Computed values

When MnAl2WO8 (Cmmm, No. 65) is calculated with HSE06, the electronic permittivity is 5.05, the refractive index is 2.25, the birefringence is 0.463, the reflectance below the gap is 0.147 and the electronic polarisability is 15.8 Å³ per formula unit.
Experiment gives NdFeO3 (Pnma) an electronic permittivity of 5.34 (orthorhombic perovskite, single crystal, along c, 300 K, IR reflectivity above phonon frequencies) and a size of the birefringence of 0.08 (single crystal, at 0-2.0 THz, between a and c axes, negligible temperature dependence, THz time-domain spectroscopy). We ran HSE06 on NdFeO3 (Pnma) and found that its electronic permittivity is 5.13, its refractive index is 2.27, its birefringence is 0.027, its reflectance below the gap is 0.150 and its electronic polarisability is 8.26 Å³ per formula unit.
When YAg5Te4 (Immm, No. 71) is calculated with r2SCAN and r2SCAN+rVV10 (remark: has imaginary modes), the electronic permittivity is 11.6, the refractive index is 3.40, the birefringence is 0.510, the reflectance below the gap is 0.298, the electronic polarisability is 50.8 Å³ per formula unit and the highest polar longitudinal frequency is 163 cm-1.
When cubic Pb2MgTeO6 is calculated with HSE06, the electronic permittivity is 4.88, the refractive index is 2.21, the birefringence is 0.000, the reflectance below the gap is 0.142 and the electronic polarisability is 17.1 Å³ per formula unit.
When CuMgO2 (P21/m, No. 11) is calculated with r2SCAN and HSE06, the electronic permittivity is 4.03, the ionic permittivity is 6.33, the refractive index is 2.01, the birefringence is 0.308, the reflectance below the gap is 0.112 and the electronic polarisability is 4.75 Å³ per formula unit.
When Ba4Se3S (Pmmm, No. 47) is calculated with HSE06, the electronic permittivity is 4.59, the refractive index is 2.14, the birefringence is 0.001, the reflectance below the gap is 0.132 and the electronic polarisability is 36.6 Å³ per formula unit.
We ran r2SCAN and r2SCAN+rVV10 on Ga2AlTe3 (C2/m, No. 12) and found that its electronic permittivity is 8.00, its ionic permittivity is 1.99, its refractive index is 2.83, its birefringence is 0.395, its reflectance below the gap is 0.228 and its electronic polarisability is 30.9 Å³ per formula unit.
When MgCN2 (P63/mmc, No. 194) is calculated with HSE06, the electronic permittivity is 3.20, the refractive index is 1.79, the birefringence is 0.509, the reflectance below the gap is 0.080 and the electronic polarisability is 4.39 Å³ per formula unit.